First-principles data

Formula, Space group, Case, observed, Functional, Result
Al2Si4O10(O2), P-1, -, -, r2SCAN+rVV10, energy above hull 82 meV/atom; cohesive energy 6.29 eV/atom; density 2.77 g/cm³
AlGaTeSSe, "Pc, no. 7", shear strain of +1.12% between the [100] and [010] directions, -, DFT-PBEsol, hole mass (harmonic mean over directions) 0.498 m_e; energy relative to the unstrained cell 0.244 meV/atom; shear stress 0.259 GPa
Fe3Si, Fm-3m, -, ordered moment 2.4 μB (for Fe), revPBE, spin moment of Fe 2.56 μB
Mn4Pd8MgGaBi2, "C2/m, no. 12", -, -, DFT-PBEsol, mean distance from the Ga site to its 8 nearest neighbours 2.617 Å